We ran DFT-HSE06 on Se3Br2 in C2/m and found that its computed energy gap is 2.16 eV.
When Li2MnF6 (lithium hexafluoromanganate(IV)) in R32 is calculated with DFT-r2SCAN, the atomic volume is 31.4 Å³ per atom. In the lab, Li2MnF6 (P-3m1) shows a volume of 10.44 Å³/atom (diffraction).